DFT results

Within DFT-r2SCAN, NiTa<sub>2</sub>P in #38 is found to have an absorptive part ε<sub>2</sub> of the interband dielectric function averaged from 800 to 2500 nm of 30.
the Al(001)/BeO(10−10) interface was studied in r2SCAN+rVV10 with HSE06 band edges, where its electron injection barrier equals 4.25 eV.
Within r2SCAN shifted to the HSE06 gap, Rh<sub>3</sub>PdNa<sub>3</sub>O<sub>8</sub> in #166 is found to have a calculated blueshift of the absorption onset from the bandgap of 0.00 eV, a direct optical absorption onset E<sub>onset</sub> at 10 μm⁻¹ of 2.54 eV, a direct-transition absorption coefficient α(589 nm) of 0.00 per μm and an ideal solar cell efficiency for a 0.5 μm thick absorber with direct absorption only of 19.5 %.
A neutral Si vacancy in YMn2SiN in Cmcm (Si-rich) was studied in DFT-r2SCAN, where its unrelaxed defect formation energy equals 2.82 eV and its change in net magnetic moment equals 2.4 Bohr magnetons.
FePt2 in C2/m was studied in DFT-r2SCAN, where its total DOS at the Fermi energy calculated with SOC equals 0.51 per eV per atom and its atomisation energy per atom including spin-orbit effects equals 5.21 eV atom⁻¹.
Within r2SCAN+rVV10, (Sc<sub>0.5</sub>Y<sub>0.5</sub>)<sub>2</sub>O<sub>3</sub> glass (remark: a learned potential made the glass; this method failed its lab check; its conductivities tend to be low) is found to have a thermal conductivity at 100 K from Allen-Feldman theory of 0.513 W/mK, a thermal conductivity at 150 K from Allen-Feldman theory of 0.725 W/mK, a thermal conductivity at 200 K from Allen-Feldman theory of 0.869 W/mK, a thermal conductivity at 250 K from Allen-Feldman theory of 0.965 W/mK, a thermal conductivity at 400 K from Allen-Feldman theory of 1.11 W/mK and a thermal conductivity at 500 K from Allen-Feldman theory of 1.15 W/mK.
Within r2SCAN+rVV10 shifted to the HSE06 gap, C<sub>15</sub>H<sub>15</sub>Hf in #176 is found to have a calculated blueshift of the absorption onset from the bandgap of 1.19 eV, a direct optical absorption onset E<sub>onset</sub> at 10 μm⁻¹ of 4.44 eV, a direct-transition absorption coefficient α(589 nm) of 0.00 per μm and an ideal solar cell efficiency for a 0.5 μm thick absorber with direct absorption only of 1.2 %.
C<sub>15</sub>H<sub>13</sub>ClN<sub>2</sub>O<sub>2</sub> in #2 was studied in r2SCAN+rVV10, where its mean atoms-in-molecules (AIM) basin volume for C equals 10.1 Å3, its mean atoms-in-molecules (AIM) basin volume for H equals 6.0 Å3, its mean atoms-in-molecules (AIM) basin volume for O equals 15.6 Å3, its mean atoms-in-molecules (AIM) basin volume for N equals 13.5 Å3 and its mean atoms-in-molecules (AIM) basin volume for Cl equals 30.2 Å3.
MoNpO<sub>4</sub> in #65 was studied in r2SCAN+U, where its V<sub>zz</sub> at the Mo nucleus equals 7.42 ×10²¹ V/m², its asymmetry parameter η of the Mo EFG tensor equals 0.93, its abs(C<sub>Q</sub>) for Mo equals 3.95 MHz and its highest nuclear quadrupole resonance frequency of molybdenum equals 1.06 MHz.
Within r2SCAN with HSE06 band edges, the point defect Li<sub>Ca</sub> in TiSc<sub>2</sub>CaO<sub>6</sub> in #146 (optimal growth conditions for forming the defect) is found to have a formation energy (charge +1, Fermi level at VBM) of 0.42 eV, a formation energy (charge 0, Fermi level at VBM) of 1.22 eV and a formation energy (charge -1, Fermi level at VBM) of 2.24 eV.
Within DFT-PBEsol, Al<sub>3</sub>Cu<sub>2</sub>CoCa<sub>3</sub>Sr<sub>3</sub> in #8 (P = 0.5 GPa) is found to have a V/N of 29.0 Å^3/atom.
The Ge<sub>Al</sub>-O<sub>i</sub> complex in alpha-Al<sub>2</sub>O<sub>3</sub> was studied in DFT-HSE06, where its pairing energy (Ge<sub>Al</sub><sup>+</sup> + O<sub>i</sub><sup>+</sup> -> (Ge<sub>Al</sub>–O<sub>i</sub>)<sup>2+</sup>, isolated defects minus complex) equals -0.37 eV, its pairing energy (Ge<sub>Al</sub><sup>+</sup> + O<sub>i</sub><sup>0</sup> -> (Ge<sub>Al</sub>–O<sub>i</sub>)<sup>+</sup>, isolated defects minus complex) equals -0.15 eV, its pairing energy (Ge<sub>Al</sub><sup>+</sup> + O<sub>i</sub><sup>2-</sup> -> (Ge<sub>Al</sub>–O<sub>i</sub>)<sup>-</sup>, isolated defects minus complex) equals 0.92 eV and its pairing energy (Ge<sub>Al</sub><sup>-</sup> + O<sub>i</sub><sup>2-</sup> -> (Ge<sub>Al</sub>–O<sub>i</sub>)<sup>3-</sup>, isolated defects minus complex) equals 0.08 eV.
Within DFT-r2SCAN, ScCuNaCl<sub>5</sub> in #15 is found to have an electron effective mass m* of 1.80 m0.
Within DFT-r2SCAN, FeTaP in #62 is found to have an imaginary part of the interband dielectric function at 0.5 eV of 32, an imaginary part of the interband dielectric function at 0.75 eV of 18, an imaginary part of the interband dielectric function at 1 eV of 31, an imaginary part of the interband dielectric function at 1.25 eV of 35, an imaginary part of the interband dielectric function at 1.5 eV of 40 and an imaginary part of the interband dielectric function at 2 eV of 30.
Mn2CoSn in Imm2 (at 300 K) was studied in DFT-r2SCAN (remark: metallic, and in good metals electrons carry most of the heat; the lattice part leaves out scattering by electrons, so may be too high), where its κ<sub>L</sub>,a equals 4.1 W/mK, its b-axis lattice thermal conductivity equals 4.4 W/mK and its phonon thermal conductivity parallel to c equals 3.4 W/mK.
Within DFT-r2SCAN, CaCu2O3 in Pmmn is found to have a formation energy from the elements of -1.57 eV atom⁻¹.
Within DFT-r2SCAN, SrLaSn6 in R-3m is found to have a formation energy from the elements of -0.46 eV atom⁻¹.
Pu<sub>3</sub>Br<sub>3</sub>Cl<sub>4</sub> in #220 was studied in r2SCAN+U, where its saturation magnetic polarisation J<sub>s</sub> equals 0.70 T and its spin polarization at the Fermi level equals 100 %.
Within r2SCAN+U, a random solid solution of CaMn<sub>0.75</sub>V<sub>0.25</sub>O<sub>3</sub> in #62 is found to have an E<sub>mix</sub> of -5.0 meV atom⁻¹, a regular solution parameter Ω of -0.132 eV per shared site, a density of 4.47 g/cc and a V/V<sub>Vegard</sub> − 1 of 1.3 %.
Within r2SCAN+rVV10, Y8Si3Te4S in R-3m is found to have a 11 component of the elastic stiffness tensor in Voigt notation of 128 GPa, a 12 component of the elastic stiffness tensor in Voigt notation of 34.0 GPa, a 13 component of the elastic stiffness tensor in Voigt notation of 47.3 GPa, a 33 component of the elastic stiffness tensor in Voigt notation of 116 GPa, a 44 component of the elastic stiffness tensor in Voigt notation of 58.5 GPa and a 14 component of the elastic stiffness tensor in Voigt notation of -18.8 GPa.
Within r2SCAN+U, Fe<sub>2</sub>CoCaBa<sub>2</sub>F<sub>14</sub> in #15 is found to have a saturation magnetic polarisation J<sub>s</sub> of 0.30 T.
Within rigid-ion Morse (force field), calcium ferrite-type Al<sub>2</sub>CaO<sub>4</sub> in #62 is found to have a V/N of 9.4 Å^3/atom. Experimentally, Al2CaO4 (P21/c) has a volume of 12.73 Å³/atom (diffraction).
CrSbF<sub>6</sub> in #148 was studied in DFT-PBEsol, where its lowest zone-center optical phonon frequency (negative if imaginary) equals 90.99 cm^-1.
Sn<sub>3</sub>AsO<sub>4</sub>F<sub>3</sub> in #146 was studied in DFT-r2SCAN, where its calculated bandgap equals 3.66 eV.
Within r2SCAN+rVV10, YScTe3 in P21/m is found to have a formation energy relative to the convex hull of 42 meV atom⁻¹, an atomization energy per atom of 4.73 eV atom⁻¹, a density of 5.28 g/cc and a ΔH<sub>f</sub> (incl. SOC) of -1.512 eV atom⁻¹.
HoLi<sub>2</sub>SbS<sub>4</sub> in #10 was studied in DFT-r2SCAN, where its effective mass of electrons along the crystallographic b axis equals 0.22 m0, its c-axis electron effective mass equals 0.48 m0 and its effective mass of electrons normal to the (100) plane equals 10 m0.
Within r2SCAN+rVV10, TaTe<sub>2</sub> in #166 is found to have a total DOS at the Fermi energy calculated with SOC of 0.64 per eV per atom.
Cu<sub>2</sub>Pd<sub>8</sub>Mg in #12 was studied in DFT-r2SCAN, where its 46 component of the elastic stiffness tensor in Voigt notation equals 4.5 GPa.
Within DFT-r2SCAN, the delta-TaN(100) surface is found to have a surface energy of 1.18 J/m².
Pt<sub>3</sub>GeSi<sub>2</sub> in #11 was studied in DFT-r2SCAN, where its formation energy from the elements equals -0.54 eV atom⁻¹.
Within r2SCAN+U, TiLuO<sub>3</sub> perovskite (for T = 300 K) is found to have a frequency below which phonons contribute 50% of κ<sub>L</sub> in 100 nm grains of 77 cm^-1 and a frequency below which phonons contribute 90% of κ<sub>L</sub> in 100 nm grains of 359 cm^-1.
Sc on Ga's site next to interstitial F in wurtzite GaN in P63mc was studied in DFT-HSE06 (remark: Sc_Ga–F_i(+1) can rearrange into a lower defect; Sc_Ga–F_i can rearrange into a lower defect; the host may rearrange around Sc_Ga–F_i(+1); F_i can rearrange into a lower defect), where its pairing energy (Sc<sub>Ga</sub><sup>0</sup> + F<sub>i</sub><sup>+</sup> -> (Sc<sub>Ga</sub>–F<sub>i</sub>)<sup>+</sup>, isolated defects minus complex) equals 0.46 eV.